Computed values

r2SCAN+rVV10 predicts that BiSb3Se6 (space group P21/m) (at 300 K) has a size of cubic forces relative to harmonic forces in per cent for classical thermal motion of 20, a percentage share of four-phonon interactions in the scattering of heat-conducting phonons of 11 and a coherence contribution to lattice thermal conductivity in percent of 41.

r2SCAN+SOC gives ε1-copper germanide (ε_biax = +1.5% in the (001) plane) (remark: doubtful) a strain energy per atom of 2.892 meV/atom.

Experiment gives As2Te3 (C2/m) a = 14.4 Å (300 K, on the paper's own axes). rev-vdW-DF2 gives α-As2Te3 (space group C2/m) a length of lattice vector a of 14.348 angstrom, a b-axis lattice constant of 4.073 angstrom, a c lattice constant of 9.899 angstrom and a lattice angle β of 96.25 °.

SevenNet-l3i5 (machine-learned potential) gives Ni2AlSi (nickel aluminum silicide) (space group Fm-3m) (remark: without LO-TO splitting) a top zone-centre optical mode of 328 cm-1.

r²SCAN gives Sc5SnSi2 (space group I4/mcm) an electric field gradient V_zz at Sn of 2.08 ×10²¹ V/m², a Sn quadrupolar asymmetry parameter η_Q of 0.00, an electric field gradient V_zz at Si of 2.71 ×10²¹ V/m² and a Si quadrupolar asymmetry parameter η_Q of 0.21.

r2SCAN shifted to the HSE06 gap predicts that Cm2O2S (space group P-3m1) has a RI (long-wavelength limit) of 2.30, an ε_∞ of 5.31, a 589 nm refractive index of 2.38, a birefringence Δn at long wavelengths of 0.010, a birefringence Δn at 589 nm of 0.010 and a constringence of 23.

r²SCAN gives Cu2MgSiS4 (space group Pmn2_1) (temperature: 600 K) a lattice thermal conductivity along the a axis of 2.5 W m-1 K-1, a κ_L along b of 1.9 W m-1 K-1 and a lattice thermal conductivity along the c axis of 2.3 W m-1 K-1.

r2SCAN with HSE06 band edges gives a zinc-on-zirconium antisite defect in Bi2ZnZrO6 (bismuth zinc zirconium oxide) (space group R3) (growth conditions most conducive to defect formation) (remark: further charges may be stable) an energy of defect formation with the Fermi level at the gap centre of -0.50 eV.

r²SCAN gives the (110) surface of GdH2 (space group Fm-3m) (ending in GdH2 over GdH2) a direction-averaged surface stress (tensile positive) of 0.4 N/m.

r²SCAN predicts that intermetallic Y6MgIn (space group P4/mmm) has an unscreened plasma energy of the conduction electrons of 2.54 eV, a smallest principal Drude plasma energy ħω_p of 2.27 eV, a lowest-energy plasmon of 12.18 eV, a quasi-static Q_LSPR (−ε_1/ε_2) at 633 nm of 0.50, a total solar absorptance of an opaque surface of 43 % and a visible light transmittance of a 10 nm film of 37 %.

r2SCAN+U gives AlCrWO6 (space group P-31c) an electric field gradient V_zz at Al of 0.104 ×10²¹ V/m², an Al quadrupolar asymmetry parameter η_Q of 0.00, a magnitude of the Al quadrupole coupling constant of 0.369 MHz, a highest nuclear quadrupole resonance frequency of aluminum of 0.111 MHz, an electric field gradient V_zz at Cr of 0.196 ×10²¹ V/m² and a Cr quadrupolar asymmetry parameter η_Q of 0.13.

rev-vdW-DF2 gives LiGaSe2 (space group Pccm) (Pccm order with 50% unlike pairs) an energy relative to the ordered Ibam structure of 23.57 meV/atom.

r2SCAN+U+rVV10 gives TlCoFe2Br8 (space group P1) a n(Tl 6s) per atom summed over filled states of 2.0, an occupied Tl 6s band center relative to the valence band maximum of -3.71 eV, a n(Tl 6p) per atom summed over filled states of 0.8, a n(Co 3d) per atom summed over filled states of 7.3, an occupied Co 3d band center relative to the valence band maximum of -3.99 eV and a n(Fe 3d) per atom summed over filled states of 6.1.

PBEsol gives intermetallic Ni5CuGa4 (space group P4/mmm) (ε_biax = -1.6% in the (001) plane) (remark: doubtful) a strain energy per atom of 1.073 meV/atom.

In the lab, YVO4 (I41/amd) shows a static permittivity of 9.9 (polycrystal, microwave dielectric measurement). r²SCAN predicts that YVO4 (space group I41/amd) has a static dielectric constant of 11.2.

r2SCANh gives Hg2TeS (space group P1) (remark: doubtful: it includes the strain energy of another functional's geometry) an enthalpy of mixing ΔH_mix from the P3221 end members HgTe and HgS of 33.40 meV/atom.

r²SCAN predicts that Ni3RhB2 (nickel rhodium boride) (space group C2/m) has an interband imaginary permittivity ε″ at 3 eV of 15 and an interband imaginary permittivity ε″ at 5 eV of 9.6.

WC predicts that InGa5N4As2 (space group P1) (remark: doubtful: it includes the strain energy of another functional's geometry) has a heat of formation of -0.18 eV/atom.

PBEsol gives Y3CuSnS7 (space group P63) (+3% biaxial strain in the (0001) plane) an average volume per atom of 20.6 A^3/atom.

r2SCAN + SOC gives YAgTe2 (yttrium silver telluride) (space group P-42_1m) (remark: The undoped crystal's own electrons and holes change the coefficient by 10 μV/K or more up to 10¹⁸ per cm³ at 900 K, and the second set's often at heavier doping and lower temperature too. Those values hang on the gap, and on giving electrons and holes the same relaxation time. r2SCAN usually makes a gap too narrow. HSE06 gives these bands a gap of 1.38 eV) a Seebeck coefficient S (undoped, DOS scattering, 600 K) of 333 μV K⁻¹ and a Seebeck coefficient S (undoped, DOS scattering, 900 K) of 236 μV K⁻¹.

PBEsol predicts that intermetallic Ca2Pt5AuAl4 (space group Cmmm) (-0.75% uniaxial strain parallel to [001]) has a lowest optical phonon frequency at Γ (imaginary shown as negative) of 29.79 cm-1.

r2SCAN+rVV10 gives C15H20N2O3 (space group Cc) an effective mass of electrons along the ab-plane normal of 3.6 m0 and an effective mass of electrons along the crystallographic a axis of 22 m0.

HSE06 predicts that GaSiAsSe (space group P3m1) has a calculated band gap of 1.45 eV.

r2SCAN+rVV10 gives C4H20MnN4Te2 (space group C2/c) a largest sphere-integrated spin magnetisation of 4.23 μ_B, an average spin splitting within 1 eV below the valence band maximum of 0.016 eV, an average spin splitting in the lowest 1 eV of unoccupied states of 0.017 eV and an energy of the lowest competing magnetic order relative to the lowest altermagnetic order of -0.1 meV per magnetic atom.